crystal	symmetry	case	lab value	functional	remark	result
BaMgN12	F222	-	-	HISS	-	highest zone-center phonon frequency of the computed cell 2265 cm^-1
cristobalite-like GeSe2	I-42d	As on Se's site	-	HSE06	-	emission FWHM at room temperature for hole capture in charge state -1 0.29 eV
HfWTi$_{2}$C$_{4}$	R3m	-	-	PET-OMAD-S (machine-learned potential)	-	lowest optical phonon frequency at Γ (imaginary shown as negative) 96.35 cm^-1
1L-WS$_{2}$/1T-TaSe$_{2}$	-	-	-	r²SCAN+rVV10 with HSE06 band edges	this method failed a lab check: a barrier's change between two contacts, against spectra	n-type Schottky barrier 1.166 eV; p-type Schottky barrier 0.90 eV
C$_{15}$H$_{11}$CrNO$_{3}$	P-1	-	-	r²SCAN+rVV10	-	number of electrons in occupied 2p states per C atom 2.7; band center ε_2p − E$_{VBM}$ of occupied C states -5.52 eV; number of electrons in occupied 2p states per O atom 4.5; band center ε_2p − E$_{VBM}$ of occupied O states -5.97 eV
SrIr$_{2}$B$_{2}$	Fddd	-	-	r2SCAN	-	Sr-site V$_{zz}$ 6.11 ×10²¹ V/m²; EFG asymmetry (Sr) 0.21; magnitude of the Sr quadrupole coupling constant 45.0 MHz; Sr NQR frequency ν$_{NQR}$ (highest line) 7.48 MHz; B-site V$_{zz}$ 1.22 ×10²¹ V/m²; EFG asymmetry (B) 0.96
HfNiAu	I4mm	-	-	r2SCAN	-	bulk resistivity at room temperature 14.0 uOhm cm
double perovskite Sr$_{2}$YSbO$_{6}$ (010)	-	outermost layer O, subsurface O and SrO, from the bulk band edges	-	r2SCAN	-	surface ionization energy 6.61 eV
AgPb15Zr16O48	R3	-	-	r2SCAN	-	net magnetization 0.00 Bohr magnetons per atom
Ni$_{3}$Sn$_{4}$ (20-1) on a Ni$_{3}$N (10-11) substrate	-	-	-	r²SCAN+rVV10	-	separation work 3.36 J/m^2; shortest nearest-neighbour distance across the interface 2.29 Å; work function difference (film minus the substrate) -0.03 eV
Ba$_{3}$BiO$_{6}$	P2$_{1}$/c	-	-	HSE06	-	calculated band gap 0.00 eV
MgCoTeO$_{6}$	P-31c	-	-	r²SCAN+U	-	net magnetization 0.00 Bohr magnetons per atom
Cu$_{3}$MnV$_{4}$O$_{14}$	P1	-	-	r²SCAN+U	-	mean Bader charge on copper atoms 1.31 e; mean Bader charge on manganese atoms 1.64 e; mean Bader charge on vanadium atoms 2.31 e; mean Bader charge on oxygen atoms -1.06 e
Se-Te-Sb-Si glass (28 at.% Te, 19 at.% Sb and 12 at.% Si, balance Se)	-	-	-	r²SCAN+rVV10	a learned potential made the glass	density d 4.80 g/cm^3
Mo$_{2}$RuIr$_{5}$Al$_{4}$	I4/mmm	-	-	r2SCAN	-	ρ$_{calc}$ 13.66 g/cm^3; nearest-neighbor distance averaged over all atoms 2.594 Å; length of lattice vector a 4.084 Å; length of lattice vector c 19.85 Å; average distance from Ir to its 13 nearest neighbors 2.757 Å; average distance from Ru to its 13 nearest neighbors 2.693 Å
bismuth niobate	C2/c	-	-	r2SCAN	-	K/G 2.74; P-wave velocity V$_{P}$ 5.17 km/s; v$_{t}$ 2.56 km/s; average sound speed v$_{avg}$ 2.88 km/s; Debye temperature (Θ$_{D}$) 362 K; minimum lattice thermal conductivity 1.0 W/(m·K)
Gd$_{0.25}$Y$_{0.75}$NbO$_{4}$	C2/c	configurationally random alloy	-	HSE06	-	calculated band gap 5.23 eV
C$_{12}$H$_{18}$Cl$_{4}$N$_{4}$Zn	P-1	-	-	r²SCAN+rVV10	-	convex hull distance ΔE$_{hull}$ 135 meV atom⁻¹; E$_{coh}$ 4.45 eV/atom; ρ$_{calc}$ 1.65 g/cm^3
PdSnS	P2$_{1}$3	temperature: 600, bands: hse06, carriers: holes, doping: 19	-	phonons at Γ and the response to a field (r²SCAN+rVV10)	-	total (electronic + ionic) dielectric constant passed to AMSET 37.7; ħω_po 26 meV
CuInSiTe4	I-4	(001) surface, ending in half a plane of Si over 2 Te, from the bulk band edges	-	r²SCAN+rVV10	-	surface ionization energy 5.25 eV
strontium aluminate	R-3m	-	SrAl2O4 (P21): volume = 13.71 Å³/atom (diffraction)	r2SCAN	-	atomic volume 20.5 Å^3/atom
Rh (001)/rock salt-structured VN (110) stack	-	-	-	r²SCAN+rVV10	-	ideal work of separation (W$_{sep}$) 4.08 J/m^2; work of adhesion (lesser of the work of separation and twice the metal surface energy) 4.08 J/m^2; equilibrium contact angle 71 °; interfacial spacing d 1.72 Å
scandium digermanide	Cmcm	-	-	r2SCAN	-	Sc 3d partial density of states at the Fermi level per eV per Sc atom 0.51; Ge 4s partial density of states at the Fermi level per eV per Ge atom 0.030; Ge 4p partial density of states at the Fermi level per eV per Ge atom 0.25
Ru$_{5}$RhGa$_{6}$	Immm	-	-	r2SCAN	metallic, and in good metals electrons carry most of the heat	K/G 2.22; P-wave velocity V$_{P}$ 5.83 km/s; v$_{t}$ 3.09 km/s; average sound speed v$_{avg}$ 3.45 km/s; Debye temperature (Θ$_{D}$) 432 K; minimum lattice thermal conductivity 1.2 W/(m·K)
Ba$_{4}$CaMg$_{3}$Ge$_{4}$	Pm	-	-	HSE06	-	E$_{mix}$ (ref. BaCaGe and BaMgGe, both Pnma) 8.937 meV atom⁻¹
Na$_{3}$Er$_{2}$PuS$_{6}$	C2/m	-	-	r2SCAN	4f levels left out	convex hull distance ΔE$_{hull}$ 3 meV atom⁻¹; ρ$_{calc}$ 5.12 g/cm^3; total magnetic moment μ$_{tot}$ excluding 4f electrons 0.00 μB per formula unit
HfSiS	P4/nmm	-	-	optB86b-vdW	-	formation enthalpy -1.23 eV/atom
Ca4RhAl3	Pmm2	on the lattice of Ca4RhGa3	-	r2SCAN	-	nearest-neighbor distance averaged over all atoms 2.798 Å; mean distance d$_{avg}$ of the 2 nearest atoms from the Al site 2.538 Å
C$_{7}$H$_{7}$BrN$_{2}$O	P-1	-	-	r²SCAN+rVV10	-	m$_{h}$* at 23° from [1−11] 3.6 m_0; m$_{h}$* at 14° from [11−1] 15 m_0
c-indium sesquioxide	-	-	electronic permittivity = 4.5	r2SCAN	-	electronic contribution to the dielectric constant from r2SCAN 4.29
ZnMn3O7·3H2O	R-3	-	-	r²SCAN+U+rVV10	-	elastic stiffness C15 -5.7 GPa
Sr$_{10}$TiRu$_{4}$O$_{20}$	I4/mmm	-	-	r2SCAN	-	Ti-site V$_{zz}$ -0.40 ×10²¹ V/m²; EFG asymmetry (Ti) 0.00; magnitude of the Ti quadrupole coupling constant 2.39 MHz; Ti NQR frequency ν$_{NQR}$ (highest line) 0.513 MHz